NiPdAuIn (F-43m, cubic) | r²SCAN | distance to the convex hull 90 meV/atom | cohesive energy 3.86 eV per atom | D(E_F) 0.47 per eV per atom | unrenormalized Sommerfeld coefficient γ_0 4.40 mJ/(mol K²) | volumetric mass density 12.67 g/cm^3 | formation enthalpy with spin-orbit coupling -0.226 eV per atom
platinum silicide (PtSi) (P212121, orthorhombic) | r2SCAN, harmonic | ω_upper/ω_lower of the lowest phonon gap (r2SCAN, 1 if none) 1.45 | zero-point energy E_ZP from r2SCAN phonons 38.8 meV/atom | entropy of lattice vibrations at 298 K at the r2SCAN level 61.6 J/(mol K)
CaZrRuO6 (P-31c) | r²SCAN | heat capacity at constant volume (50 K) 29.7 J/(mol K) | heat capacity at constant volume (100 K) 73.8 J/(mol K) | heat capacity at constant volume (200 K) 140.4 J/(mol K) | heat capacity at constant volume (298 K) 175.5 J/(mol K) | heat capacity at constant volume (600 K) 209.7 J/(mol K) | heat capacity at constant volume (1000 K) 218.7 J/(mol K)
RhPt9Cu2 (P4/mmm, tetragonal) | r²SCAN | distance to the convex hull 4 meV/atom | cohesive energy 5.46 eV per atom | D(E_F) 0.91 per eV per atom | unrenormalized Sommerfeld coefficient γ_0 25.8 mJ/(mol K²) | volumetric mass density 18.81 g/cm^3 | formation enthalpy with spin-orbit coupling -0.088 eV per atom
Hf3NbPd8 (Immm, orthorhombic) | PBEsol+DMFT | Sommerfeld coefficient 15.71 mJ/(mol K²)
NbCo4Ru5 (P4/mmm, tetragonal) | PBEsol+DMFT | Sommerfeld coefficient 59.25 mJ/(mol K²)
Ba2Sr3Sb3 (P63/mcm, hexagonal) | r2SCAN+rVV10 | distance to the convex hull 20 meV/atom | cohesive energy 3.55 eV per atom | D(E_F) 0.13 per eV per atom | unrenormalized Sommerfeld coefficient γ_0 2.48 mJ/(mol K²) | volumetric mass density 4.79 g/cm^3 | formation enthalpy with spin-orbit coupling -1.220 eV per atom
La2MgPd3P4 (P-4m2) | r²SCAN | distance to the convex hull 79 meV/atom | cohesive energy 4.61 eV per atom | D(E_F) 0.32 per eV per atom | unrenormalized Sommerfeld coefficient γ_0 7.5 mJ/(mol K²) | volumetric mass density 6.64 g/cm^3
TlGaGeTe3 (Cmcm, orthorhombic) | r2SCAN+rVV10 | distance to the convex hull 40 meV/atom | cohesive energy 3.11 eV per atom | D(E_F) 0.015 per eV per atom | unrenormalized Sommerfeld coefficient γ_0 0.18 mJ/(mol K²) | volumetric mass density 6.72 g/cm^3 | formation enthalpy with spin-orbit coupling -0.252 eV per atom
Ba2SrIn2O6 (I4/mmm, tetragonal) | r²SCAN | heat capacity at constant volume (50 K) 66 J/(mol K) | heat capacity at constant volume (100 K) 140 J/(mol K) | heat capacity at constant volume (200 K) 209 J/(mol K) | heat capacity at constant volume (298 K) 238 J/(mol K) | heat capacity at constant volume (600 K) 264 J/(mol K) | heat capacity at constant volume (1000 K) 271 J/(mol K)
V4N (Pm-3m, cubic), +0.5% biaxial strain parallel to (110) | PBEsol+DMFT | Sommerfeld coefficient 21.940 mJ/(mol K²)
ScMg2In4 (Cmmm, orthorhombic) | r²SCAN | distance to the convex hull 65 meV/atom | cohesive energy 2.67 eV per atom | D(E_F) 0.38 per eV per atom | unrenormalized Sommerfeld coefficient γ_0 6.37 mJ/(mol K²) | volumetric mass density 5.38 g/cm^3
Cu2CdGeSe2S2 (C2, monoclinic) | r²SCAN | S_vib(50 K) 40.8 J/(mol K) | S_vib(100 K) 107.2 J/(mol K) | S_vib(200 K) 211.2 J/(mol K) | S_vib(298 K) 283.2 J/(mol K) | S_vib(600 K) 417.6 J/(mol K) | S_vib(1000 K) 518.4 J/(mol K)
NiSe2 (P63/mmc) | PBEsol+DMFT | Sommerfeld coefficient 4.875 mJ/(mol K²); vs measured: NiSe2 (Pa-3): Sommerfeld coefficient = 8.49 mJ/(mol K²) (by heat capacity)
Ti8C4Bi (C2/m, monoclinic) | r²SCAN | distance to the convex hull 25 meV/atom | cohesive energy 6.13 eV per atom | D(E_F) 0.52 per eV per atom | unrenormalized Sommerfeld coefficient γ_0 15.9 mJ/(mol K²) | volumetric mass density 5.89 g/cm^3 | formation enthalpy with spin-orbit coupling -0.718 eV per atom
YCo2Ge2 (I4/mmm) | PBEsol+DMFT | Sommerfeld coefficient 9.705 mJ/(mol K²)
CaLaPtCu (Amm2, orthorhombic) | r²SCAN | distance to the convex hull 18 meV/atom | cohesive energy 4.58 eV per atom | D(E_F) 0.69 per eV per atom | unrenormalized Sommerfeld coefficient γ_0 6.48 mJ/(mol K²) | volumetric mass density 7.49 g/cm^3 | formation enthalpy with spin-orbit coupling -0.669 eV per atom
FeNi3Rh2 (C2/m, monoclinic) | r²SCAN | distance to the convex hull 65 meV/atom | cohesive energy 4.94 eV per atom | D(E_F) 0.81 per eV per atom | unrenormalized Sommerfeld coefficient γ_0 11.52 mJ/(mol K²) | volumetric mass density 9.97 g/cm^3
Sr2CuZnO2Se2 (P3m1, trigonal) | r²SCAN | heat capacity at constant volume (50 K) 60.8 J/(mol K) | heat capacity at constant volume (100 K) 118.4 J/(mol K) | heat capacity at constant volume (200 K) 164.8 J/(mol K) | heat capacity at constant volume (298 K) 181.6 J/(mol K) | heat capacity at constant volume (600 K) 194.4 J/(mol K) | heat capacity at constant volume (1000 K) 197.6 J/(mol K)
PtAuZn2 (Cmmm, orthorhombic) | r²SCAN | distance to the convex hull 24 meV/atom | cohesive energy 3.42 eV per atom | D(E_F) 0.26 per eV per atom | unrenormalized Sommerfeld coefficient γ_0 2.44 mJ/(mol K²) | volumetric mass density 14.63 g/cm^3 | formation enthalpy with spin-orbit coupling -0.399 eV per atom
hcp Rh (P63/mmc) | PET-OMAD-S (machine-learned potential) | minimum optical phonon frequency ω_min at the Γ point (imaginary modes negative) 158.4 cm⁻¹ | mean coefficient of linear thermal expansion at T = 300 K 8.613 ppm/K | linear thermal expansivity normal to the c-axis at 300 K 4.133 ppm/K | linear expansion coefficient α_∥c at 300 K 17.57 ppm/K | Grüneisen γ(300 K) 2.680 | isobaric heat capacity at 300 K 23.97 J/(mol K); vs measured: Rh (Fm-3m): linear thermal expansion coefficient = 8.2 10⁻⁶/K (298 K), linear thermal expansion coefficient = 8.3 10⁻⁶/K (mean coefficient), Grüneisen parameter = 2.23; Rh (fcc, Fm-3m): linear thermal expansion coefficient = 8.4 10⁻⁶/K, heat capacity = 24.7 J/(mol K) (298 K)
Pt5Ni4Co (P4/mmm, tetragonal), shear strain of +5.4% between the [110] and [001] directions | PBEsol+DMFT | Sommerfeld coefficient 84.21 mJ/(mol K²)
amorphous Ti37Zr27B20Si16 | r²SCAN (remark: a learned potential made the glass) | lattice vibrational entropy at 300 K 3.05 k_B per atom | zero-point vibrational energy 49.5 meV/atom
Sc3Ni7B2 (P63/mmc) | r²SCAN | distance to the convex hull 0.0 meV/atom | cohesive energy 5.30 eV per atom | D(E_F) 0.48 per eV per atom | unrenormalized Sommerfeld coefficient γ_0 13.6 mJ/(mol K²) | volumetric mass density 6.59 g/cm^3
Sc2S (Pnma, orthorhombic) | r²SCAN | distance to the convex hull 81 meV/atom | cohesive energy 5.00 eV per atom | D(E_F) 0.66 per eV per atom | unrenormalized Sommerfeld coefficient γ_0 4.65 mJ/(mol K²) | volumetric mass density 3.59 g/cm^3
KMn(SeO4)2 (P-1, triclinic) | r²SCAN | heat capacity at constant volume (50 K) 52 J/(mol K) | heat capacity at constant volume (100 K) 109 J/(mol K) | heat capacity at constant volume (200 K) 181 J/(mol K) | heat capacity at constant volume (298 K) 221 J/(mol K) | heat capacity at constant volume (600 K) 271 J/(mol K) | heat capacity at constant volume (1000 K) 288 J/(mol K)
cubic sodium chlorate (NaClO3) | r²SCAN | heat capacity at constant volume (50 K) 26.0 J/(mol K) | heat capacity at constant volume (100 K) 53.5 J/(mol K) | heat capacity at constant volume (200 K) 78.0 J/(mol K) | heat capacity at constant volume (298 K) 92.0 J/(mol K) | heat capacity at constant volume (600 K) 112.0 J/(mol K) | heat capacity at constant volume (1000 K) 119.5 J/(mol K); vs measured: heat capacity = 100 J/(mol K) (cubic, 293 K)
Fe2Ni5Ir2 (C2/m, monoclinic) | r²SCAN | distance to the convex hull 94 meV/atom | cohesive energy 5.23 eV per atom | D(E_F) 0.88 per eV per atom | unrenormalized Sommerfeld coefficient γ_0 18.72 mJ/(mol K²) | volumetric mass density 12.24 g/cm^3 | formation enthalpy with spin-orbit coupling -0.025 eV per atom
TaW2Mo (Immm, orthorhombic) | PBEsol+DMFT | Sommerfeld coefficient 3.732 mJ/(mol K²)
HfTiAsSb (P63mc, hexagonal) | PBEsol+DMFT | Sommerfeld coefficient 8.196 mJ/(mol K²)
NiZrGeAs (P4/nmm) | PBEsol+DMFT | Sommerfeld coefficient 7.640 mJ/(mol K²)
La2AuTe4 (P21/m, monoclinic) | r2SCAN+rVV10 | distance to the convex hull 95 meV/atom | cohesive energy 4.50 eV per atom | D(E_F) 0.12 per eV per atom | unrenormalized Sommerfeld coefficient γ_0 2.03 mJ/(mol K²) | volumetric mass density 7.53 g/cm^3 | formation enthalpy with spin-orbit coupling -1.305 eV per atom